Within r²SCAN, chalcopyrite CdGeP$_{2}$ (I-42d) is found to have a Pugh's ductility index (B/G) of 1.90, a speed of sound (longitudinal) of 5.25 km/s, a transverse speed of sound of 2.92 km/s, a Debye sound velocity v$_{D}$ of 3.25 km/s, a Debye temp. of 343 K and an amorphous limit of the lattice thermal conductivity of 0.78 W/mK. When it is measured, the Debye temperature is 340 K.